DFT results

## NiCo$_2$ in Immm, #71
r2SCAN + SOC results
spin magnetisation: 1.59 T

## tetragonal sodium tetrathiophosphate(100) slab in P$\bar{4}$2$_1$c, #114, terminated by S over S and Na$_3$P
r2SCAN results
surface energy: 0.3 J/m2

## Al$_3$CuAs$_2$Se$_2$ in P$\bar{4}$m2, #115, negative charge carriers (e⁻)
r2SCAN + SOC results
highest power factor over relaxation time (300 K): 9.8 ×10¹⁰ W/(m K² s)
highest power factor over relaxation time (600 K): 27 ×10¹⁰ W/(m K² s)
highest power factor over relaxation time (900 K): 53 ×10¹⁰ W/(m K² s)

## LaPd6In6 in Immm
r2SCAN results
states at the Fermi level per eV per atom of its element (La 5d): 0.88
states at the Fermi level per eV per atom of its element (La 4f): 0.099
states at the Fermi level per eV per atom of its element (Pd 4d): 0.45
states at the Fermi level per eV per atom of its element (In 5s): 0.061
states at the Fermi level per eV per atom of its element (In 5p): 0.55

## SnCa$_5$Br$_{12}$ in C2/m, #12
r2SCAN+rVV10 results
mean Bader basin volume (Ca): 13.8 Å³
mean Bader basin volume (Sn): 23.3 Å³
mean Bader basin volume (Br): 40.6 Å³

## Sc-for-Al or Sc-for-Ga substitution at the heterointerface of AlAs on (001)-oriented GaAs, areal density 1.56 × 10¹⁴ cm⁻²
HSE06 results
energy relative to the main interface site (in place of Ga, in the interior of GaAs): 0.11 eV
energy relative to the main interface site (in place of Ga, in the second atomic layer of GaAs): 0.05 eV
energy relative to the main interface site (in place of Al, in the first atomic layer of AlAs): 0.00 eV
energy relative to the main interface site (in place of Al, in the interior of AlAs): -0.04 eV

## Sn$_4$AlPt$_3$La$_2$ in P$\bar{4}$m2, #115
r2SCAN results
nearest neighbours (Pt–Sn): 2.62 Å
nearest neighbours (Al–Sn): 2.74 Å
nearest neighbours (La–Sn): 3.42 Å

## Ir2Cu2Zn5 in P-1
r2SCAN results
interband ε2 (0.5 eV): 46
interband ε2 (0.75 eV): 35
interband ε2 (1 eV): 36
interband ε2 (1.25 eV): 29
interband ε2 (1.5 eV): 22
interband ε2 (2 eV): 22

## Sr2Bi2O5 in Pnma
B3LYP results
lattice constant a: 15.156 Å
lattice constant b: 6.206 Å
lattice constant c: 7.757 Å
experimental value: a = 14.293, b = 6.172, c = 7.651 Å (XRD, on the paper's own axes)

## CrNa$_2$Sb$_2$S$_6$ in C2/m, #12
r2SCAN results
magnetisation: 0.10 T
spin polarisation at Fermi level: 47 %

## CdS$_{0.25}$Se$_{0.4375}$Te$_{0.3125}$/GaSb on a (110) GaSb substrate
HSE06 + SOC results
hole barrier from the first layer into the second: -1.12 eV
calculated first layer's gap: 1.17 eV
calculated second layer's gap: 0.593 eV

## PdAu2F8 in P21/c
r2SCAN results
energy of formation: -1.3 eV/atom